Experiment gives MgGeN2 (Pna21) a band gap of 4.28 eV (film, optical transmittance).
Task: estimate the HSE06@PBE result for MgGeN2 (space group R-3m) (+3% biaxial strain in the (0001) plane).
Answer: calculated bandgap energy 3.11 eV

Q: What does r²SCAN give for cubic potassium calcium fluoride?
A: The mean atomic volume is 17.3 A^3/atom.